Computed values

simple cubic polonium(311) (5.0 Å thick) was studied in optPBE-vdW (remark: doubtful: it includes the strain energy of another functional's geometry), where its specific surface energy equals 0.38 J/m2.
Within r2SCAN, monoclinic Pd2Ni3Se8 [C2/m] is found to have an imaginary part of the interband dielectric function at 3 eV of 10 and an imaginary part of the interband dielectric function at 5 eV of 3.7.
tetragonal TiPtO4 [I41md] was studied in r2SCAN + SOC (remark: The undoped crystal's own electrons and holes change the coefficient by 10 μV/K or more up to 10¹⁹ per cm³ at 900 K, and the second set's often at heavier doping and lower temperature too. Those values hang on the gap, and on giving electrons and holes the same relaxation time. r2SCAN usually makes a gap too narrow. HSE06 gives these bands a gap of 2.34 eV), where its number density of carriers of each sign without doping at 600 K equals 1.3e+16 cm^-3 and its number density of carriers of each sign without doping at 900 K equals 7.7e+17 cm^-3.
Within r2SCAN, orthorhombic Al2Ca5Si2N8 [Pbcn] (calculated at 600 K) is found to have a third-order force as a percentage of the second-order force for classical thermal displacements of 20, a percentage share of four-phonon interactions in the scattering of heat-conducting phonons of 14 and an off-diagonal contribution to lattice thermal conductivity in percent of 35.
Within r2SCAN+rVV10 with HSE06 band edges, Er on Cd's site in CaAl2Si2-type BaCd2As2 [P-3m1] (remark: 4f levels left out) is found to have a (0/+1) charge transition level above the VBM of 0.98 eV and a (0/+1) charge transition level below the CBM of 0.01 eV.
monoclinic SnCa2SrS4 [P2/m] was studied in r2SCAN+rVV10, where its elastic shear modulus equals 36.3 GPa, its Young's modulus E equals 90.6 GPa, its Poisson's ratio (μ) equals 0.25, its ρ_calc equals 3.52 g/cc, its hydrostatic bulk modulus equals 60.3 GPa and its universal anisotropy index (5G_V/G_R + K_V/K_R − 6) equals 0.80.
Holes in the valence band of tetragonal Bi2Pt4Hf3Sb2 [I-42m] was studied in r2SCAN + SOC (remark: The undoped crystal's own electrons and holes change the coefficient by 10 μV/K or more up to 10¹⁸ per cm³ at 600 K and up to 10¹⁹ at 900 K, and the second set's often at heavier doping and lower temperature too. Those values, of which some even have their sign reversed, hang on the gap, and on giving electrons and holes the same relaxation time. HSE06 gives these bands a gap of 0.71 eV), where its Seebeck coefficient α for a doping density of 1e+18/cm³ at 600 K equals 501 μV/K, its Seebeck coefficient α for a doping density of 1e+19/cm³ at 600 K equals 420 μV/K, its Seebeck coefficient α for a doping density of 1e+20/cm³ at 600 K equals 234 μV/K and its Seebeck coefficient α for a doping density of 1e+21/cm³ at 600 K equals 87 μV/K.
Within r2SCAN, orthorhombic HfGeNbN4 [C2221] is found to have a formation energy from the elements of -1.00 eV/atom.
Within r2SCAN, LiAuS [Fddd] is found to have a r2SCAN E_g w/o SOC of 1.79 eV.
BAl3Sb4 [R3m] was studied in r2SCAN, where its minimum optical phonon frequency ω_min at the Γ point (imaginary modes negative) equals 44.29 cm-1.
trigonal V3Nb3C2N4 [P3m1] was studied in r2SCAN+SOC (remark: doubtful: it includes the strain energy of another functional's geometry), where its formation energy from the elements equals -0.96 eV/atom.
Within r2SCAN+rVV10, Sn4Bi [P21/c] is found to have a Drude plasma frequency of 6.46 eV, a Fermi velocity v_F (rms) of 9.65 ×10⁵ m/s, a ρ_0λ product of 12.1 ×10⁻¹⁶ Ω m², a min. plasma freq. of 6.29 eV, a maximum plasma energy ħω_p of 6.67 eV and a ρ × λ (best axis) of 11.5 ×10⁻¹⁶ Ω m².
beta-plumbic oxide (calculated at 600 K) was studied in r2SCAN, where its median MFP of heat-carrying phonons equals 12 nm, its median speed of heat-carrying phonons equals 2.6 km/s and its median lifetime of the phonons responsible for heat conduction equals 4.5 ps.
tetragonal Rh4TmB4 [P42/nmc] was studied in r2SCAN, where its mean Bader charge on thulium atoms equals 1.81 e, its mean Bader charge on rhodium atoms equals -0.35 e and its mean Bader charge on boron atoms equals -0.11 e.
Within r2SCAN+rVV10, tetragonal ordered BaSe0.5S0.5 [I41/amd] is found to have a mean Bader charge on barium atoms of 1.45 e, a mean Bader charge on selenium atoms of -1.43 e and a mean Bader charge on sulfur atoms of -1.47 e.
Within r2SCAN + SOC, CB electrons in orthorhombic ZnP [Pbca] (remark: The undoped crystal's own electrons and holes change the coefficient by 10 μV/K or more up to 10¹⁸ per cm³ at 900 K, and the second set's often at heavier doping and lower temperature too. Those values hang on the gap, and on giving electrons and holes the same relaxation time. r2SCAN usually makes a gap too narrow. HSE06 gives these bands a gap of 1.41 eV) is found to have a Seebeck coefficient α for a doping density of 1e+18/cm³ at 900 K of -651 μV/K, a Seebeck coefficient α for a doping density of 1e+19/cm³ at 900 K of -489 μV/K, a Seebeck coefficient α for a doping density of 1e+20/cm³ at 900 K of -295 μV/K and a Seebeck coefficient α for a doping density of 1e+21/cm³ at 900 K of -127 μV/K.
wurtzite InSb [P63mc] (+5.4% shear strain between [1-100] and [0001]) was studied in r2SCAN+SOC, where its strain energy per atom equals 5.627 meV per atom and its shear stress equals 0.952 GPa.
The 237Np Mössbauer resonance in monoclinic NpSb3S6 [P21/m] was studied in r2SCAN+rVV10, where its δ_IS (Np, rel. to NpAl2) equals 24 mm/s.
In experiments on C14H14Cl2HgN2O (P-1), the volume is 11.55 Å³/atom (293 K, diffraction). triclinic C14H14Cl2HgN2O [P-1] was studied in r2SCAN+rVV10, where its cell volume per atom equals 10.8 Å3/atom.
Within r2SCAN, orthorhombic Au5Ca6Sb [Immm] is found to have an imaginary part of the interband dielectric function at 3 eV of 7.6 and an imaginary part of the interband dielectric function at 5 eV of 5.1.
TiNb4C4 [I4/m] was studied in vdW-DF3-opt1, where its cell volume per atom equals 12.1 Å3/atom.
Within r2SCAN+rVV10, Ca2In2S5 [P-3m1] (at 300 K) is found to have a grain-interior phonon thermal conductivity parallel to a at 100 nm grain size of 7.2 W m-1 K-1, a b-axis lattice thermal conductivity of a single 100 nm grain of 7.2 W m-1 K-1 and a c-axis lattice thermal conductivity of a single 100 nm grain of 0.93 W m-1 K-1.
tungsten substitution for nickel at the NiSi(100)/Si(111) interface (1.3 × 10¹⁴ atoms per square centimeter) was studied in r2SCAN (remark: the contact is strongly strained; an idealized interface; this method failed its lab check), where its energy difference, interstitial in the Si interior minus principal interface site equals 3.22 eV, its relative energy E_rel at the nickel site in the 1st atomic plane of NiSi (main interface site taken as zero) equals 0.54 eV, its energy to move the impurity from the main interface site to the Ni site in the fourth atomic layer of NiSi equals 0.00 eV and its energy at the Ni site in bulk NiSi relative to the main interface site equals 0.72 eV.
trigonal iron trichloride (FeCl3) [P312] was studied in HSE06, where its calculated E_g (direct) equals 2.94 eV.
the Td-MoTe2/monolayer InSe contact was studied in r2SCAN+rVV10, where its unrelaxed interfacial cleavage energy equals 0.226 J/m2, its interlayer distance equals 3.46 Å, its WF of the contact equals 4.82 eV and its vacuum level (VL) shift due to the added sheet equals 0.0405 eV.
CB electrons in defect chalcopyrite mercury gallium telluride was studied in r2SCAN + SOC (remark: The undoped crystal's own electrons and holes change the coefficient by 10 μV/K or more up to 10¹⁸ per cm³ at 900 K, and the second set's often at heavier doping and lower temperature too. Those values hang on the gap, and on giving electrons and holes the same relaxation time. r2SCAN usually makes a gap too narrow. HSE06 gives these bands a gap of 1.25 eV), where its Seebeck coefficient α for a doping density of 1e+18/cm³ at 900 K equals -551 μV/K, its Seebeck coefficient α for a doping density of 1e+19/cm³ at 900 K equals -370 μV/K, its Seebeck coefficient α for a doping density of 1e+20/cm³ at 900 K equals -191 μV/K and its Seebeck coefficient α for a doping density of 1e+21/cm³ at 900 K equals -76 μV/K.
orthorhombic ordered CaSe0.8S0.2(105) [Immm] (terminated by Ca5Se4S over Ca5Se4S) was studied in r2SCAN+rVV10, where its tensile surface stress τ averaged over in-plane directions equals 1.0 N/m.
Within PBEsol+DMFT at 600 K with a fixed double counting, rhombohedral chromium sesquiselenide is found to have a magnetic-ion contribution to the states at the poorer edge of the DMFT gap (0 if there is no gap or a wide band sets it) of 0.00 %.
NdSe(100) [Fm-3m]/Sc2O3(100) [Ia-3] was studied in r2SCAN+rVV10 with HSE06 band edges (remark: this method failed a lab check: a barrier's change between two metals on one substrate; 4f levels left out), where its n-SBH equals 0.64 eV and its p-SBH equals 5.04 eV.
trigonal SnPbGeTe3 [P3m1] was studied in r2SCAN+rVV10, where its formation energy from the elements equals -0.25 eV/atom.
Measurements on Mo2C (phase not stated) find a work function of 4.74 eV. The (11-21) surface of trigonal molybdenum hemicarbide (Mo2C) [P-31m] (terminated by a half layer of C over 3 Mo) was studied in r2SCAN, where its electron work function equals 4.67 eV.
Within r2SCAN, tetragonal ZnMg30CuO32 [P4/mmm] is found to have a magnetization of 0.020 T.